Calculated properties

r2SCAN meta-GGA gives KPN2 (space group I-42d) a mass density of 3.29 g/cm³, a decomposition energy ΔEd (compound minus competing phases) of -57 meV/atom and a cohesive energy Ec of 4.16 eV atom⁻¹.
r2SCAN meta-GGA gives Mg4AlSe5 (space group I4/mmm) a mass density of 4.230 g/cm³, an average nearest-neighbor distance of 2.722 Å, an a-axis lattice constant of 3.850 Å, a cell parameter along the c axis of 27.49 Å and an average Al-site bond length (6 nearest neighbors) of 2.733 Å.
r2SCAN meta-GGA gives Nb3Fe3Si2 (space group R-3m) a mass density of 7.58 g/cm³, a decomposition energy ΔEd (compound minus competing phases) of 106 meV/atom, a cohesive energy Ec of 5.70 eV atom⁻¹ and a density of states at the Fermi energy of 0.59 per eV per atom.
r2SCAN meta-GGA predicts that V5Cr4Ru (space group P4/mmm) has a mass density of 7.31 g/cm³, a decomposition energy ΔEd (compound minus competing phases) of 53 meV/atom, a cohesive energy Ec of 4.46 eV atom⁻¹ and a density of states at the Fermi energy of 0.69 per eV per atom.
r²SCAN+rVV10 predicts that amorphous As44In18S38 (remark: a learned potential made the glass) has a ρ of 4.38 g/cm³.
r2SCAN meta-GGA gives YRhGa3Ge (space group Cmcm) a mass density of 7.35 g/cm³, a decomposition energy ΔEd (compound minus competing phases) of 74 meV/atom, a cohesive energy Ec of 4.30 eV atom⁻¹ and a density of states at the Fermi energy of 0.26 per eV per atom.
r2SCAN meta-GGA gives Mn3Si2Se6 (space group P-31c) a mass density of 4.66 g/cm³, a decomposition energy ΔEd (compound minus competing phases) of 7 meV/atom and a cohesive energy Ec of 3.83 eV atom⁻¹.
r2SCAN meta-GGA gives MgCoS2 (space group R3m) a mass density of 2.99 g/cm³ and a cohesive energy Ec of 4.10 eV atom⁻¹.
r2SCAN meta-GGA predicts that LaTa3O9 (space group P63/m) has a mass density of 5.95 g/cm³, a decomposition energy ΔEd (compound minus competing phases) of 354 meV/atom and a cohesive energy Ec of 7.07 eV atom⁻¹.
r²SCAN+rVV10 predicts that a-Hf0.51Al0.49OxNy (N/(N+O) = 0.34) (remark: a learned potential made the glass) has a ρ of 7.10 g/cm³.
r2SCAN meta-GGA predicts that Sc3Zr3In2 (space group R-3m) has a mass density of 5.86 g/cm³, a decomposition energy ΔEd (compound minus competing phases) of 46 meV/atom, a cohesive energy Ec of 4.54 eV atom⁻¹ and a density of states at the Fermi energy of 1.01 per eV per atom.
r2SCAN meta-GGA predicts that Ta3Co3Al2 (space group R32) has a mass density of 11.36 g/cm³, an average nearest-neighbor distance of 2.484 Å, an a-axis lattice constant of 7.080 Å, a cell parameter along the c axis of 7.813 Å and an average Ta-site bond length (12 nearest neighbors) of 2.764 Å.
r²SCAN+rVV10 predicts that a-Nb0.35Ta0.24Ti0.16Te0.25O2.295 (remark: a learned potential made the glass) has a ρ of 5.389 g/cm³, a Young's modulus E of 75.196 GPa, a mean cationic coordination number ⟨CN⟩ of 5.208, a mean bond length ⟨d⟩ of 1.952 Å and an energy of formation from the elements of -2.558 eV atom⁻¹.
r²SCAN+rVV10 predicts that a-Hf0.48Y0.33Si0.19O1.835 (remark: a learned potential made the glass) has a ρ of 6.719 g/cm³, a Young's modulus E of 122.707 GPa, a mean cationic coordination number ⟨CN⟩ of 5.962, a mean bond length ⟨d⟩ of 2.119 Å and an energy of formation from the elements of -3.631 eV atom⁻¹.
In the lab, CdTiO3 (Pm-3m) shows a = 3.75 Å (diffraction). In the lab, CdTiO3 (orthorhombic, Pnma) shows a density of 6.5 g/cm³ (298 K). r2SCAN meta-GGA gives cubic cadmium titanium oxide a mass density of 6.056 g/cm³, an average nearest-neighbor distance of 2.085 Å, an a-axis lattice constant of 3.851 Å and a smallest separation between any cadmium atom and another atom of 2.723 Å.
Experimentally, CuO (tenorite, C2/c) has a density of 6.4 g/cm³. r²SCAN+U predicts that CuO (space group Cc) has a mass density of 6.58 g/cm³ and a decomposition energy ΔEd (compound minus competing phases) of 89 meV/atom.